{"compound": "Pd9Pt2Zn", "space_group": "P4/mmm", "method": "DFT-r2SCAN", "Pd 4d PDOS per atom integrated over occupied states": 9.3, "normalized first moment of the occupied Pd 4d projected density of states about E_F [eV]": -2.65, "Pt 5d PDOS per atom integrated over occupied states": 9.0, "normalized first moment of the occupied Pt 5d projected density of states about E_F [eV]": -2.92, "Zn 3d PDOS per atom integrated over occupied states": 10, "normalized first moment of the occupied Zn 3d projected density of states about E_F [eV]": -6.94}
{"compound": "indium phosphide", "space_group": "I4/m", "system": "pressurized to 1 GPa", "measured": "InP (F-43m) at ambient pressure: volume = 25.41 Å³/atom (diffraction)", "method": "SOGGA", "volume [Å3/atom]": 20}
{"compound": "GeS2V", "space_group": "P63/mmc", "method": "DFT-r2SCAN", "interband imaginary permittivity ε″ at 3 eV": 8.5, "interband imaginary permittivity ε″ at 5 eV": 15}
{"compound": "AsLa3S6", "space_group": "Cmc21", "method": "r2SCAN and r2SCAN+rVV10", "remark": "signs depend on the cell's orientation", "lattice-mediated part of the Pockels coefficient r33 [pm/V]": 7.47, "lattice-mediated part of the Pockels coefficient r23 [pm/V]": 0.55, "lattice-mediated part of the Pockels coefficient r51 [pm/V]": -0.60, "lattice-mediated part of the Pockels coefficient r13 [pm/V]": -0.22, "lattice-mediated part of the Pockels coefficient r42 [pm/V]": -0.32}
{"compound": "CrLiMnO4", "space_group": "Imma", "method": "r2SCAN+U", "electron DOS mass m_de [m_0]": 3.4, "conduction-band effective DOS at 300 K [per cm³]": 1.6e+20, "energy difference from the first conduction band to the next with the same spin [eV]": 0.00, "hole effective mass m_p* [m_0]": 3.6, "density-of-states mass m_d* for holes [m_0]": 7.1, "effective DOS N_v (T = 300 K) [per cm³]": 4.7e+20}
{"compound": "AsBrCl6Cu", "space_group": "P1", "method": "r2SCAN+rVV10", "net magnetization [μ_B/atom]": 0.0}
{"compound": "SSe2Sn6Te3", "space_group": "C2/m", "method": "DFT-HSE06", "computed E_gap [eV]": 0.0}
{"compound": "Mg3Pd12Sn", "space_group": "P4/mmm", "method": "DFT-r2SCAN", "minimum Mg–Pd interatomic distance [Å]": 2.77, "shortest Pd–Pd bond length [Å]": 2.77, "minimum Pd–Sn interatomic distance [Å]": 2.80}
{"compound": "TlBiSnBr6", "space_group": "P42nm", "method": "r2SCAN+rVV10", "electric field gradient (EFG) V_zz at thallium nuclei [×10²¹ V/m²]": -2.29, "Tl quadrupolar asymmetry parameter η_Q": 0.91, "electric field gradient (EFG) V_zz at bismuth nuclei [×10²¹ V/m²]": -8.65, "Bi quadrupolar asymmetry parameter η_Q": 0.64, "Bi quadrupolar coupling magnitude [MHz]": 88.2, "Bi NQR frequency ν_NQR (highest line) [MHz]": 14.2}
{"compound": "Ge4NiPd5", "space_group": "Pm", "system": "uniaxially strained by +0.75% along [100]", "method": "DFT-r2SCAN", "lattice parameter a [Å]": 6.608, "cell parameter along the b axis [Å]": 3.214, "c [Å]": 7.333, "crystallographic density D_x [g/cm^3]": 9.399, "mean nearest-neighbour distance [Å]": 2.447, "minimum first-shell distance around Pd [Å]": 2.457}
{"compound": "BaBr8Cd3", "space_group": "R-3m", "method": "r2SCAN+rVV10", "average electron effective mass [m_0]": 0.34}
{"compound": "amorphous Si23Ge22S55", "method": "r2SCAN+rVV10", "remark": "a learned potential made the glass", "dens. [g/cm^3]": 2.562, "E [GPa]": 21.097, "mean coordination number ⟨r⟩": 2.843, "average distance between bonded atoms [Å]": 2.249, "formation energy per atom [eV/atom]": -0.407}